Calculated properties

[r2SCAN+U] FeGe2O4 in Imma: energy separation to the next valence band of the same spin = 0.16 eV
[HSE06 + spin-orbit coupling] BiInF6 in R-3, negative charge carriers (e⁻): thermopower at 300 K for a doping level of 1e+18 cm⁻³ = -630 μV K⁻¹, thermopower at 300 K for a doping level of 1e+19 cm⁻³ = -432 μV K⁻¹, thermopower at 300 K for a doping level of 1e+20 cm⁻³ = -240 μV K⁻¹, thermopower at 300 K for a doping level of 1e+21 cm⁻³ = -85 μV K⁻¹
[DFT (r2SCAN)] SrMg2MoN4 in Pmn21, at 600 K: cutoff frequency for 50% of the phonon heat transport = 56 cm⁻¹, cutoff frequency for 90% of the phonon heat transport = 213 cm⁻¹
[DFT (LDA)] BiGaO3 in Cm (remark: doubtful): lowest ω_opt(Γ) (< 0 if imaginary) = 75.60 cm⁻¹
[DFT (r2SCAN)] Ta4GeB3 in P63/mmc: unscreened free-electron (Drude) plasma energy = 4.17 eV, lowest unscreened intraband plasma energy over electric-field directions = 3.81 eV, lowest plasmon frequency = 21.17 eV, solar absorptance αs (opaque) = 46 %, visible light transmittance of a 10 nm film = 25 %, width of the hyperbolic frequency range = 0.00 eV
[DFT (r2SCAN)] Mg4As2O in I4/mmm: principal EFG component Vzz at the As site = -1.72 ×10²¹ V/m², EFG asymmetry parameter η at the As site = 0.00, As quadrupolar coupling constant CQ (absolute value) = 12.9 MHz, position of the highest-frequency peak in the arsenic NQR spectrum = 6.47 MHz, principal EFG component Vzz at the O site = 0.86 ×10²¹ V/m², EFG asymmetry parameter η at the O site = 0.00
[DFT (r2SCAN)] Y2Zn4GaAl3 in P-4m2 (remark: metallic, and in good metals electrons carry most of the heat): ratio of bulk modulus to shear modulus = 1.68, longitudinal sound velocity = 5.31 km s⁻¹, vt = 3.06 km s⁻¹, mean sound speed = 3.40 km s⁻¹, T_Debye = 385 K, minimum lattice thermal conductivity = 0.92 W/m-K
[r2SCAN, with independent particles] CaGe in Cmcm, gap: HSE06, wavelength: 300, period: 100, width: 30, height: 150: n_film(300 nm) = 2.11, k_film(300 nm) = 2.35
[r2SCAN+rVV10] SrMg3I8 in R-3m: first-neighbor distance r(Mg–I) = 2.95 Å, first-neighbor distance r(Sr–I) = 3.18 Å
[DFT (r2SCAN)] Sc5Ni4Pd in P4/mmm: CIE L* = 65, a* = 8, yellowness (b*) = -1, CIELAB chroma C* = 8
[DFT (r2SCAN)] Ni3Ta7O20 in Cmmm: formation energy per atom = -2.71 eV atom⁻¹
[PET-OMat-S (machine-learned potential)] TaCuCo4 in F-43m: lowest ω_opt(Γ) (< 0 if imaginary) = 100.8 cm⁻¹
[PBEsol+DMFT at 600 K with a fixed double counting] Fe3Ni4Al in I4/mmm: magnetic-ion character at the poorer band edge in DMFT, set to 0 if gapless or if a wide band determines the gap = 0.00 %, mean long-time local moment on iron in dynamical mean-field theory = 2.27 μB
[DFT (r2SCAN)] Ti(TeO3)2 in P21/c, temperature: 300 K: cutoff frequency for 50% of the phonon heat transport = 48 cm⁻¹, cutoff frequency for 90% of the phonon heat transport = 295 cm⁻¹
[DFT (r2SCAN)] ScAs/c-BN (001) stack: interfacial energy = 3.43 J/m2
[DFT (r2SCAN)] ScPtGe in P63mc: reflectivity (450 nm) = 46 %, reflectivity (550 nm) = 45 %, reflectivity (633 nm) = 39 %, reflectivity (650 nm) = 37 %
[DFT (r2SCAN)] MgHgS2 in Pna21: frequency of the highest polar LO mode = 391 cm⁻¹
[HSE12s] LiZrRhSn in F-43m, Ni substituting for Rh, 1 in 8: calculated width of the largest electronic gap close to EF = 1.183 eV, calculated electronic gap between occupied and empty levels = 0.000 eV, net spin magnetisation per cell = 1 μB, maximum spin magnetic moment on a single atom = 0.202 μB
[DFT (r2SCAN)] melilite-type Y2Be2SiO7: bulk modulus B = 173 GPa
[r2SCAN+rVV10] Cs6Au2BrCl3 in C2/m: electron effective mass mn* (density of states) = 0.73 m_e, Nc at 300 K = 1.6e+19 cm⁻³, energy separation to the next conduction band = 0.12 eV, hole effective mass = 6.9 m_e, valence-band density-of-states effective mass = 9.5 m_e, effective density of states for holes at T = 300 K = 7.3e+20 cm⁻³
[DFT (r2SCAN)] ilmenite-type ZnSiO3 in R-3: bulk modulus B = 215 GPa; vs experimental value: bulk modulus 216 GPa (powder, static compression to 12 GPa)
[LDA (VWN)] ZrNiCuAl in P-6m2: density of electronic states g(E) within roughly 0.2 eV on either side of the Fermi level = 0.636 states/eV per atom
[DFT (r2SCAN)] L10 MnPd in P4/mmm, (001) surface, ending in Mn over Pd: WF = 4.28 eV
[r2SCAN + spin-orbit coupling] Hg3O2Cl2 in P21/c (remark: The undoped crystal's own electrons and holes change the coefficient by 10 μV/K or more up to 10¹⁹ per cm³ at 600 K and up to 10²⁰ at 900 K, and the second set's often at heavier doping and lower temperature too. Those values, of which some even have their sign reversed, hang on the gap, and on giving electrons and holes the same relaxation time. r2SCAN usually makes a gap too narrow. HSE06 gives these bands a gap of 1.29 eV): intrinsic charge-carrier density (ni, 300 K) = 1.1e+15 cm⁻³, intrinsic charge-carrier density (ni, 600 K) = 5.5e+17 cm⁻³, intrinsic charge-carrier density (ni, 900 K) = 5.5e+18 cm⁻³
[DFT (r2SCAN)] CsCoScSe3 in Cmcm: ⟨μ_spin(Co)⟩ including induced moments = 2.8 μB
[hybrid DFT (HSE06)] NaCl-type GdAs: calculated bandgap energy = 0.00 eV
[DFT (r2SCAN)] Ca2ZrSnO6 in R3: CBM effective mass = 0.81 m_e
[DFT (r2SCAN)] Heusler LiNi2Ge in Fm-3m: Drude plasma frequency = 6.5 eV, rms electron speed at EF = 0.55 ×10⁶ m/s, Fermi-level density of states g(EF) summed over spin = 0.59 per eV per atom, λ = 0.36, electron–phonon transport coupling constant λtr = 0.39, phonon energy at which the cumulative transport electron-phonon coupling reaches half its total = 16 meV
[DFT (r2SCAN)] CaAg2S2 in P-3m1: rigidity modulus = 29 GPa, modulus of elasticity = 76 GPa
[DFT (r2SCAN)] LiEuGe2 in Pnma: imaginary part of the dielectric constant due to interband transitions at 0.5 eV = 28, imaginary part of the dielectric constant due to interband transitions at 0.75 eV = 20, imaginary part of the dielectric constant due to interband transitions at 1 eV = 14, imaginary part of the dielectric constant due to interband transitions at 1.25 eV = 12, imaginary part of the dielectric constant due to interband transitions at 1.5 eV = 11, imaginary part of the dielectric constant due to interband transitions at 2 eV = 10
[r2SCAN+U+rVV10] CaPbMnBr6 in P-31c: volume = 31.5 Å^3/atom
[DFT (r2SCAN)] MgFeP in P4/nmm: imaginary part of the dielectric constant due to interband transitions at 0.5 eV = 9.5, imaginary part of the dielectric constant due to interband transitions at 0.75 eV = 7.9, imaginary part of the dielectric constant due to interband transitions at 1 eV = 6.0, imaginary part of the dielectric constant due to interband transitions at 1.25 eV = 7.1, imaginary part of the dielectric constant due to interband transitions at 1.5 eV = 9.1, imaginary part of the dielectric constant due to interband transitions at 2 eV = 16